Crystal; Space group; Case; lab value; Method; Remark; Result
Ca3NiSi3; C2/m; -; -; r2SCAN meta-GGA; -; "C11 75.8 GPa; C12 48.0 GPa; C13 17.3 GPa; C22 120 GPa; C23 49.5 GPa; C33 121 GPa"
La3PSe2; Immm; -; -; r2SCAN+rVV10; -; atomic volume 27.9 A^3/atom
Ti2VSi3; Amm2; ε_biax = +1.6% in the (100) plane; -; PET-OMat-S (machine-learned potential); -; lowest zone-center optical phonon frequency (negative if imaginary) 141.1 cm-1
Ba2AlSn3; Cm; -; -; r2SCAN meta-GGA; -; "C11 75.6 GPa; C12 9.2 GPa; C13 19.9 GPa; C22 85.2 GPa; C23 33.7 GPa; C33 61.3 GPa"
OsSb2O7; P2_1/c; -; -; r2SCAN+rVV10; -; "largest atomic magnetic moment 0.82 μB; μ_0M 0.00 T; abs(P(E_F)) 0.00 %; E(lowest non-FM order) − E(FM) -190 meV per magnetic atom"
NaFe3V3O12; P1; -; volume = 12.64 Å³/atom (diffraction); r2SCAN+U; -; atomic volume 12.8 A^3/atom
(010)-oriented Sc3SiS2 surface; Immm; -; -; r2SCAN meta-GGA; on (010), N next to Sc, H to Sc and Si; "NH3 dissociation barrier relative to the adsorbed molecule at the r2SCAN level 1.16 eV; r2SCAN activation energy for NH3 dissociation from the gas phase 0.21 eV; adsorption energy ΔE_ads of NH3 dissociated into neighboring fragments, calculated with r2SCAN -0.17 eV; E_TS for NH3 dissociation in r2SCAN 0.213 eV"
Li7TaO6; R3; Mg on Li's site, site 3a at 0 0 0; -; r2SCAN with HSE06 band edges; further charges may be stable; emission linewidth at 300 K for hole capture by the 0 charge state 0.76 eV
Ag9Zn2Sn; P4/mmm; -; -; r2SCAN meta-GGA; -; "nearest-neighbour spacing d(Ag–Ag) 2.83 Å; shortest Ag–Zn distance 2.83 Å; shortest Ag–Sn distance 2.94 Å"
K6H4ClF; C2/m; -; -; HSE06 hybrid DFT; -; formation enthalpy -0.94 eV atom⁻¹
MnSn3; P-1; -; -; r2SCAN meta-GGA; -; formation enthalpy 0.10 eV atom⁻¹
Rb2Np2SnSe6; C2/m; -; -; r2SCAN+rVV10; -; net magnetic moment μ 0.00 μB per atom
YRh(BO3)2; R-3; -; -; r2SCAN meta-GGA; -; atomic volume 10.4 A^3/atom
Zr3Mn8Al; Cm; -; -; r2SCAN meta-GGA; -; bulk modulus B_0 71 GPa
(010)-oriented RbW2O6 surface; Cmmm; -; -; r2SCAN meta-GGA; -; E_vac − E_F 0.93 eV
Cu2CdSnTe3S; Cm; -; -; r2SCAN+rVV10; -; "D_calc 5.87 g/cm3; decomposition energy ΔE_d (compound minus competing phases) 33 meV per atom; E_coh 3.23 eV atom⁻¹"
Sc2Pt4SnSi; Amm2; -; -; r2SCAN meta-GGA; -; Fermi-level DOS including spin-orbit effects 0.26 per eV per atom
Ag9Au2Sb; P4/mmm; -; -; r2SCAN meta-GGA; -; "silver 4d density of states at the Fermi energy per eV per silver atom 0.047; gold 5d density of states at the Fermi energy per eV per gold atom 0.075; antimony 5s density of states at the Fermi energy per eV per antimony atom 0.047; antimony 5p density of states at the Fermi energy per eV per antimony atom 0.61"
USn; R-3m; +2.4% strain along [0001], no Poisson relaxation; -; PBEsol+SOC; -; "D(E) averaged from about 0.2 eV below to about 0.2 eV above E_F 2.367 states/eV per atom; highest spin moment of any atom 1.682 μB; maximum absolute m_orb over all atomic sites 0.822 μB"
Hf4VBi2; I4/mcm; -; -; r2SCAN meta-GGA; -; "hafnium 5d density of states at the Fermi energy per eV per hafnium atom 1.00; vanadium 3d density of states at the Fermi energy per eV per vanadium atom 0.37; bismuth 6s density of states at the Fermi energy per eV per bismuth atom 0.005; bismuth 6p density of states at the Fermi energy per eV per bismuth atom 0.16"
RaFe2I8; P-1; -; -; r2SCAN+U+rVV10; -; "energy above the hull (EAH) 89 meV per atom; D_calc 4.59 g/cm3; heat of formation with spin-orbit effects included -0.698 eV atom⁻¹"
Ba4Sb2O(001)/Bi2Te2Se(0001); -; -; -; r2SCAN+rVV10; -; "work of separation 0.44 J m⁻²; shortest film–substrate distance 3.52 Å"
Sr6CaBi2F10; I4/mmm; -; -; r2SCAN meta-GGA; -; "D_calc 5.21 g/cm3; decomposition energy ΔE_d (compound minus competing phases) 6 meV per atom; E_coh 4.93 eV atom⁻¹; total density of states (TDOS) at E_F 0.07 per eV per atom"
SrY2Se4; Cmcm; -; -; r2SCAN+rVV10; -; "mean vibrational wavenumber of the Sr sublattice 105 cm-1; mean vibrational wavenumber of the Y sublattice 143 cm-1; mean vibrational wavenumber of the Se sublattice 133 cm-1"